Q: What does r²SCAN give for ZrSn2S6 (P-31m)?
A: The magnetization M is 0.00 μ_B/atom.

Task: estimate the the Bethe-Salpeter equation (on r²SCAN's bands) result for KSbCl2F2 (C2/c).
Answer: E<sub>b</sub>^BSE (lowest singlet exciton) 1.366 eV, energy separation from S<sub>1</sub> to the first bright excitonic state 0.000 meV, total oscillator strength per unit volume of the lowest-energy bright exciton 3.67 per nm³, oscillator strength of the first bright exciton along its strongest polarization direction 11.0 per nm³ and ΔE<sub>ST</sub> 923.3 meV

Task: estimate the GGA-PBE result for K<sub>2</sub>MgTe<sub>2</sub> (Ibam).
Answer: formation energy -1.05 eV per atom

Q: What does optB88-vdW give for silver indium telluride chalcopyrite?
A: The V/N is 35.7 Å3/atom.
Measurements on AgInTe2 (I-42d) find a volume of 33.02 Å³/atom (diffraction).

Task: estimate the vdW-DF3-opt2 result for sylvanite (AgAuTe<sub>4</sub>).
Answer: magnetization M 0.00 μ_B/atom

Q: What does r²SCAN give for Zr<sub>3</sub>SiO<sub>8</sub> (I-42m)?
A: The clamped-ion permittivity ε<sub>∞</sub> computed with the r2SCAN functional is 4.62.

Task: estimate the revPBE result for Ta2VNbC2 (P3m1).
Answer: mean density of states in a window of roughly ±0.2 eV centred on E<sub>F</sub> 0.361 states/eV per atom

Q: What does r²SCAN+U give for LiFe<sub>2</sub>F<sub>7</sub> (C2/c)?
A: The density is 3.10 g/cc and the signed distance to the hull of all other phases (positive above) is 18 meV/atom.

Task: estimate the G0W0 with spin-orbit coupling result for KBaInBr<sub>4</sub> (Cc).
Answer: calculated E<sub>gap</sub> 5.01 eV

Task: estimate the GGA-PBEsol result for alpha-germanium monotelluride (R3m) (P = 3 GPa).
Answer: V/N 24.7 Å3/atom
When GeTe (Fm-3m) at ambient pressure is measured, the volume is 27.27 Å³/atom (diffraction).

Q: What does r²SCAN+rVV10 give for Na<sub>3</sub>Hg (P6<sub>3</sub>/mmc)?
A: The density is 3.80 g/cc, the signed distance to the hull of all other phases (positive above) is 16 meV/atom, the cohesive energy (E<sub>coh</sub>) is 1.15 eV per atom and the N(E<sub>F</sub>) is 0.41 per eV per atom.
When it is measured, the density is 3.56 g/cm³ (α, Na3As type, 307 K, X-ray density from lattice parameters).

Task: estimate the r²SCAN result for CsCd<sub>2</sub>AlTe<sub>4</sub> (P2).
Answer: density 4.24 g/cc and cohesive energy (E<sub>coh</sub>) 2.66 eV per atom

Task: estimate the GGA-PBE result for WRhCo<sub>2</sub> (P4/mmm) (at the lattice parameters of TaRhCo<sub>2</sub>).
Answer: calculated E<sub>gap</sub> 0.00 eV

Q: What does HSE give for K2AgCuO4 (Pmmm)?
A: The calculated smallest direct gap is 2.76 eV.

Task: estimate the r²SCAN result for Rb<sub>2</sub>SF<sub>6</sub> (C2/m).
Answer: density 3.08 g/cc and cohesive energy (E<sub>coh</sub>) 3.36 eV per atom

Q: What does r²SCAN give for Heusler Co<sub>2</sub>NbAl (Fm-3m)?
A: The E<sub>AFM</sub> − E<sub>FM</sub> at the same geometry is 126.8 meV per magnetic atom, the change in E<sub>AFM</sub> − E<sub>FM</sub> per 1% volume expansion is -3.03 meV per magnetic atom, the relative volume excess of the ferromagnetic state over the antiparallel spin state is -0.93 % and the ratio of local moment magnitudes in the ferromagnetic state to those in the antiferromagnetic state is 0.93.

Q: What does rev-vdW-DF2 give for LiSnP (P6<sub>3</sub>mc)?
A: The formation energy is -0.34 eV per atom.

Q: What does r²SCAN give for silver tetraiodomercurate(II) (P2<sub>1</sub>)?
A: The V/N is 38.1 Å3/atom.
Measurements on Ag2HgI4 (I-4) find a volume of 36.01 Å³/atom (diffraction).

Task: estimate the r²SCAN result for Sc<sub>2</sub>Co<sub>3</sub>In (P6<sub>3</sub>/mmc).
Answer: V/N 15.9 Å3/atom

Q: What does time-dependent LDA give for PaOS (P4/nmm)?
A: The main EELS peak energy (TDDFT) is 31.4 eV.

Task: estimate the GGA-PBEsol result for rock-salt lanthanum monotelluride (Fm-3m) (P = 4.5 GPa).
Answer: V/N 30.6 Å3/atom
In experiments on LaTe (Fm-3m) at ambient pressure, the volume is 33.22 Å³/atom (diffraction).

Q: What does HSE give for YPaPoO<sub>6</sub> (C2/m)?
A: The calculated E<sub>gap</sub> is 4.03 eV.

Task: estimate the r²SCAN result for GdOs<sub>3</sub>B<sub>2</sub> (P6/mmm).
Answer: density 15.48 g/cc, signed distance to the hull of all other phases (positive above) 84 meV/atom, cohesive energy (E<sub>coh</sub>) 7.14 eV per atom and N(E<sub>F</sub>) 0.53 per eV per atom

Task: estimate the r²SCAN result for Sb<sub>2</sub>BrClF<sub>4</sub> (Pm).
Answer: V/N 23.8 Å3/atom